First-principles data

Ni₂SiO₄ in No. 227
functional: PBEsol, at 300 K with vibrations, on the crystal relaxed again in that
volume: 9 Å³/atom
experiment: volume 9.30 Å³/atom (293 K, diffraction)

IrY₃Si₂ in No. 62
functional: r²SCAN
volume: 23 Å³/atom

Sn₂Ni₄MnCr in No. 166
functional: r²SCAN
volume: 14 Å³/atom

Ti2Pd8Ge in Immm
functional: r²SCAN
volume: 15 Å³/atom

GaPu in No. 71
functional: r²SCAN
volume: 22 Å³/atom

WTi₃CN₂ in No. 44
functional: PET-OMAD-S (machine-learned potential)
volume: 11 Å³/atom

LiCsTeCl₆ in No. 149
functional: r²SCAN+D4
volume: 33 Å³/atom

Rb2CuAuCl2Br4 in I4/mmm
functional: SevenNet-l3i5 (machine-learned potential)
volume: 32 Å³/atom

FeSb₂O₄ in No. 135
functional: optB88-vdW
volume: 16 Å³/atom
experiment: volume 15.58 Å³/atom (diffraction)

In₀.₉₂₇La₀.₀₇₃P in No. 216, random-alloy phase
functional: r²SCAN+rVV10
volume: 26 Å³/atom

Sn₂In₃PdAg₂Cu₄ in No. 6, uniaxial [001] strain of +3%
functional: PET-MAD-S 1.6 (machine-learned potential)
volume: 20 Å³/atom

ZnCdSiO₄ in No. 10
functional: PBEsol
volume: 10 Å³/atom